Simulation summary

## ordered Ga0.875Al0.125Sb (space group F-43m)
r2SCAN+rVV10 results
C_V at 50 K: 17.6 J/(mol K)
C_V at 100 K: 33.2 J/(mol K)
C_V at 200 K: 44.2 J/(mol K)
C_V at 298 K: 47.2 J/(mol K)
C_V at 600 K: 49.2 J/(mol K)
C_V at 1000 K: 49.6 J/(mol K)

## CaPbTe2 (space group R-3m)
PET-OMAD-S (machine-learned potential) results
frequency of the lowest Γ-point optical mode (negative values denote imaginary frequencies): 57.17 1/cm
average linear thermal expansion coefficient at room temperature: 22.40 ppm/°C
linear thermal expansivity normal to the c-axis at room temperature: -2.905 ppm/°C
CTE ∥ c at room temperature: 73.01 ppm/°C
Grüneisen constant γ at room temperature: 1.872
C_p at room temperature: 101.56 J/(mol K)

## HfTiP (space group Pnma)
DFT (r2SCAN) results
distance to the convex hull: 0.0 meV per atom
atomisation energy per atom: 6.02 eV per atom
density of states at the Fermi level: 0.72 per eV per atom
band value of the electronic specific heat coefficient: 5.13 mJ/(mol K²)
density: 8.87 g/cm3
SOC-corrected formation energy: -1.213 eV per atom

## Ca3Mg3Zn8 (space group Immm)
DFT (r2SCAN) results
distance to the convex hull: 14 meV per atom
atomisation energy per atom: 1.89 eV per atom
density of states at the Fermi level: 0.41 per eV per atom
band value of the electronic specific heat coefficient: 13.4 mJ/(mol K²)
density: 4.23 g/cm3

## Sc4In5Ga2 (space group P2/m)
DFT (r2SCAN) results
distance to the convex hull: 23 meV per atom
atomisation energy per atom: 3.59 eV per atom
density of states at the Fermi level: 0.51 per eV per atom
band value of the electronic specific heat coefficient: 13.2 mJ/(mol K²)
density: 6.31 g/cm3

## Ba12SrCa3 (space group P4/mmm)
DFT (r2SCAN) results
distance to the convex hull: 18 meV per atom
atomisation energy per atom: 2.02 eV per atom
density of states at the Fermi level: 0.92 per eV per atom
band value of the electronic specific heat coefficient: 34.7 mJ/(mol K²)
density: 3.11 g/cm3

## zinc-blende MgSe (space group F-43m)
DFT-PBEsol results
average linear thermal expansion coefficient at room temperature: 4.766 ppm/°C
Grüneisen constant γ at room temperature: 0.472
C_p at room temperature: 46.06 J/(mol K)
entropy at 298.15 K: 66.22 J/(mol K)
measured: MgSe (rock salt, Fm-3m): heat capacity 47.98 J/(mol K) (298 K), standard entropy 62.76 J/(mol K) (298 K)

## CdP2 (space group I4122)
DFT-PBEsol results
average linear thermal expansion coefficient at room temperature: 7.534 ppm/°C
Grüneisen constant γ at room temperature: 0.713
C_p at room temperature: 66.36 J/(mol K)
entropy at 298.15 K: 90.54 J/(mol K)
measured: CdP2 (P43212): heat capacity 68.19 J/(mol K) (300 K)